DFT results

indium phosphide (InP) by r2SCAN and r2SCAN+rVV10 (remark: signs depend on the cell's orientation) → ionic Pockels tensor component r41^ion 0.76 pm/V
BiSb2 in C2/m by r2SCAN+rVV10 → average net Bader charge per Bi atom 0.09 e, average net Bader charge per Sb atom -0.04 e
CdS(110) (F-43m)/Bi2Al4O9(100) (Pbam) interface by r2SCAN+rVV10 → work of interfacial separation 0.709 J m⁻², closest atomic contact across the interface 2.08 Å, interface dipole potential step ΔV 1.77 eV
Si2N2O glass, Ca(i), mean over sites by HSE06 (remark: this method missed its lab check in oxides; a learned potential made the glass; only 2 of 6 sites gave a value) → vertical defect level above Ev, charge state +2 to +1 3.74 eV, Ec − E_vert(+2→+1) 0.93 eV
LiRb2S4V in #70 by r2SCAN+rVV10 (remark: without LO-TO splitting) → ω_max(Γ) 526 cm-1
BiGaTeO6 in P312 by r²SCAN → NLO coefficient d_powder 0.77 pm/V, maximum SHG coefficient d for parallel pump and harmonic polarizations 1.12 pm/V, Miller δ 0.016 pm/V
O9V2Zn4 in #4, H(i), in the growth that favours it most by r2SCAN with HSE06 band edges → formation energy with the Fermi level at midgap 0.03 eV
CrCoRuGa in F-43m by r²SCAN → maximum spin moment within an atomic sphere 2.15 μ_B
PdSb2S4 in P21/c by HSE06 + SOC → undoped electrical conductivity over relaxation time at 900 K 0.0019 ×10¹⁸ per Ω m s
SrAs2S4 in P1 by HSE06 → calculated direct gap Eg^dir 2.19 eV, calculated Eg (with SOC) 2.07 eV
La3CuIn3Ge2 in P-62m by r²SCAN → magnitude of e²qQ/h at the Cu site 7.46 MHz, highest Cu NQR frequency 3.73 MHz, zz component of the In electric-field-gradient tensor in its principal axis system -7.48 ×10²¹ V/m², quadrupole asymmetry parameter for indium 0.64, magnitude of e²qQ/h at the In site 140 MHz, highest In NQR frequency 22.5 MHz
CrLi2Se4U in #10 by r²SCAN → average net Bader charge per Li atom 0.90 e, average net Bader charge per Cr atom 1.19 e, average net Bader charge per U atom 1.90 e, average net Bader charge per Se atom -1.22 e
Hf5ZrO6 in P-6, +3% shear strain between [1-100] and [0001] by PBEsol → lowest q = 0 optical phonon frequency ν_opt (minus sign if imaginary) 129.2 cm-1
Mo4O12Pa in #139 by HSE06 → calculated band gap Eg 0.00 eV
Ba2CuSn3 in #69 by r²SCAN → elastic modulus c44 23.2 GPa, elastic modulus c55 32.3 GPa, elastic modulus c66 24.1 GPa
AlAs2K3 in #2, V(As), site 2i at 0.13 0.91 0.54, in the growth that favours it most by r2SCAN+rVV10 with HSE06 band edges (remark: further charges may be stable) → ΔEf(q = +3) with the Fermi energy at the VBM -0.54 eV, ΔEf(q = +2) with the Fermi energy at the VBM -0.41 eV, ΔEf(q = +1) with the Fermi energy at the VBM 0.16 eV, ΔEf(q = 0) with the Fermi energy at the VBM 1.28 eV
o-hafnium oxide in #29, (Ta(Hf) + La(Hf)) complex by PBE0 (remark: the host may rearrange around La_Hf–Ta_Hf(+2); the host may rearrange around La_Hf(+1)) → Eb for La(Hf)[+1] + Ta(Hf)[+1] -> (La(Hf)-Ta(Hf))[+2] (isolated defects minus complex) 0.03 eV
Ag2GeTe2Se in Cmc21 by r2SCAN+rVV10 → ΔE_hull 44 meV/atom, atomization energy per atom 3.10 eV atom⁻¹, mass per unit volume 5.98 g/cm^3, E_form (SOC) -0.081 eV atom⁻¹
Rb2AlF6 in P-3m1 by r²SCAN → elastic stiffness c33 41.65 GPa, elastic stiffness c44 14.35 GPa, isotropic Poisson ratio (VRH) 0.305, isotropic aggregate VP 3.691 km/s, transverse sound velocity vt of the polycrystalline aggregate 1.954 km/s, Debye temperature from elastic constants 261.7 K
EuO8TiV2 in #5 by r²SCAN → Eu atomic magnetic moment μ(Eu) 6.52 μ_B, Ti atomic magnetic moment μ(Ti) 0.10 μ_B, V atomic magnetic moment μ(V) 0.07 μ_B
2H-indium arsenide, +4.5% shear strain between [0001] and [1-100] by r2SCAN0 (remark: doubtful) → calculated direct band gap 1.360 eV [lab value: InAs (wurtzite, P63mc): band gap = 0.44 eV (nanostructure, 300 K, polarized photocurrent spectroscopy)]
BNa2O3Rb in #59 by r²SCAN → square root of the a-axis mean-square displacement of Rb at 298 K 0.121 Å, Rb rms displacement from equilibrium along b, ⟨u_b²⟩^(1/2), at 298 K 0.129 Å, 298 K rms displacement ⟨u_c²⟩^(1/2) of rubidium atoms 0.126 Å, square root of the a-axis mean-square displacement of Na at 298 K 0.112 Å, Na rms displacement from equilibrium along b, ⟨u_b²⟩^(1/2), at 298 K 0.115 Å, 298 K rms displacement ⟨u_c²⟩^(1/2) of sodium atoms 0.109 Å
AuGa2 in Fm-3m by PBEsol + SOC → transition temperature Tc calculated with μ* set to 0.10 1.2 K, transition temperature Tc calculated with μ* set to 0.16 0.35 K
vanadium disulfide (VS2) in #136 by LDA → near-Fermi-level density of states (DOS, window half-width ≈ 0.2 eV) 0.778 states/eV per atom
In4IrLa in #51 by vdW-DF-C09 (remark: doubtful: it includes the strain energy of another functional's geometry) → heat of formation -0.39 eV atom⁻¹
Sr2Zn2GeSi in P-6m2 by r²SCAN → B0 53 GPa
Mg3Nb2O8 in #64, at 300 K by r²SCAN → κL ∥ a (within one 100 nm grain) 6.2 W/m-K, κL ∥ b (within one 100 nm grain) 4.3 W/m-K, lattice thermal conductivity along the c axis within a single 100 nm grain 5.9 W/m-K
NdS6Tm3 in #11 by r²SCAN → highest polar LO phonon frequency 355 cm-1
Ge3Y in #63, +1% uniaxial strain along [010] by CHGNet 0.3.0 (machine-learned potential) → lowest q = 0 optical phonon frequency ν_opt (minus sign if imaginary) -63.83 cm-1
ordered LaGa3.5Al0.5 in #115 by r²SCAN (remark: metallic, and in good metals electrons carry most of the heat) → ratio of bulk to shear moduli (K/G) 2.82, P-wave velocity VP 4.09 km/s, vt 2.00 km/s, mean acoustic wave velocity 2.25 km/s, Debye temperature 245 K, minimum lattice thermal conductivity κ_min 0.60 W/m-K
AuClO3Se in #2, S(Cl), site 2i at 0.27 0.2 0.43 by r2SCAN+rVV10 with HSE06 band edges → E(+1/0) - E_VBM 1.06 eV, E_CBM - E(+1/0) 1.69 eV, E(0/-1) - E_VBM 2.41 eV, E_CBM - E(0/-1) 0.35 eV
As3H5Mn4O11 in #2 by r2SCAN+U+rVV10 → B0 36 GPa